P4/nmm AgLaOS (001)/P-3m1 Ba3MgNb2O9 (01-11) by r²SCAN+rVV10 with HSE06 band edges → E_v(AgLaOS) - E_v(Ba3MgNb2O9) 1.84 eV, E_c(AgLaOS) - E_c(Ba3MgNb2O9) -0.03 eV
monoclinic NaBiO2 (space group P2/c, #13) by r2SCAN meta-GGA → convex hull distance ΔE_hull 0.0 meV/atom, cohesive energy 3.73 eV per atom, D_calc 7.02 g cm⁻³, heat of formation with spin-orbit effects included -1.380 eV per atom
film of I4/mcm Co2B (110) on Pnma MoO3 (100) by r²SCAN+rVV10 → shortest interfacial contact distance 1.88 Å, interface dipole -1.73 eV
V2Fe (space group I4/mmm) by SevenNet-0 (machine-learned potential) → atomic volume 12.0 Å³/atom
Bi2TeSeI2 (space group Pm) by r²SCAN shifted to the HSE06 gap + spin-orbit coupling → refractive index in the long-wavelength limit 3.44, high-frequency dielectric constant ε_∞ 11.9, RI at 589 nm 3.79, long-wavelength Δn 0.434, birefringence (λ = 589 nm) 0.157, direct optical absorption onset E_onset at 1 μm⁻¹ 1.08 eV
hexagonal Ni6ZnGe (space group P-6m2, #187) by r2SCAN meta-GGA → Ni 3d PDOS at E_F (states/eV/Ni atom) 0.82, Zn 3d PDOS at E_F (states/eV/Zn atom) 0.012, Ge 4s PDOS at E_F (states/eV/Ge atom) 0.030, Ge 4p PDOS at E_F (states/eV/Ge atom) 0.16
monoclinic Ca4SbBr5 (space group C2/m, #12), -1.5% strain applied along the [010] axis by PBEsol+D3(BJ) → calculated E_g (direct) 1.422 eV
rhombohedral MgGeTe2 (space group R-3m, #166), magnesium-on-germanium antisite defect, growth conditions giving the lowest defect formation energy by r²SCAN+rVV10 with HSE06 band edges (remark: Its formation energy is below zero at every Fermi level, so either the crystal takes up this defect in bulk, or a competing phase that would limit it isn't listed) → defect formation energy at the valence band maximum (q = 0) -0.46 eV
C26H20O4 (space group P-1) by r²SCAN+rVV10 shifted to the HSE06 gap → refractive index in the long-wavelength limit 1.78, high-frequency dielectric constant ε_∞ 3.18, RI at 589 nm 1.83, long-wavelength Δn 0.150, birefringence (λ = 589 nm) 0.164, Abbe's number 24
monoclinic Ta43Se7S10 (space group C2/m, #12) by r²SCAN+rVV10 → atomic volume 17.6 Å³/atom
monoclinic La5Se7 (space group C2/m, #12) by r²SCAN+rVV10 → C_abs/V of a small sphere in water (400–700 nm) 2.1 μm²/μm³, C_abs/V of a small sphere in water (700–1350 nm) 3.5 μm²/μm³
cubic HfPtSn (space group F-43m, #216) by r2SCAN meta-GGA → maximum longitudinal piezoelectric stress coefficient 0.00 C/m2, maximum longitudinal piezoelectric strain coefficient 0.0 pC/N, maximum shear piezoelectric charge constant 0.0 pC/N, absolute value of the hydrostatic piezoelectric charge coefficient 0.0 pC/N, piezoelectric voltage constant g_33 maximized over crystal orientation 0.0 mV m/N, largest squared thickness coupling factor 0.0 %
trigonal Ca2MgO3 (space group P-3m1, #164), oxygen vacancy, Wyckoff position 2d (1/3, 2/3, 0.85) by r²SCAN with HSE06 band edges (remark: further charges may be stable) → charge-state transition level (+2/+1) referenced to the VBM 2.52 eV, charge-state transition level (+2/+1) under the CBM 3.21 eV, charge-state transition level (+1/0) referenced to the VBM 3.96 eV, charge-state transition level (+1/0) under the CBM 1.78 eV
Ca3AuSn3Ge2 (space group P-62m) by r2SCAN meta-GGA → hyperbolic window width 0.00 eV, mean interband ε″ (800–2500 nm) 36
siderite (FeCO3) (space group R-3c) by AM05 → G_iso 43.7 GPa, effective isotropic Young modulus Y 117 GPa, Poisson's ratio (polycrystalline average) 0.334, elastic stiffness constant C11 219 GPa, elastic stiffness constant C12 112 GPa, elastic stiffness constant C13 80.1 GPa; vs experiment: shear modulus 51 GPa (siderite, isotropic polycrystal average), Poisson's ratio 0.32 (siderite, isotropic polycrystalline average), C11 229 GPa (by Brillouin spectroscopy), C12 112 GPa (by Brillouin spectroscopy), C13 75 GPa (by Brillouin spectroscopy); FeCO3 (siderite, R-3c): Young's modulus 125 GPa (film, 298 K, average, polycrystalline corrosion scale grown on carbon steel, Vickers micro-indentation)
trigonal AlGeTe3 (space group P-31m, #162) by r²SCAN+rVV10 → atomic volume 29.8 Å³/atom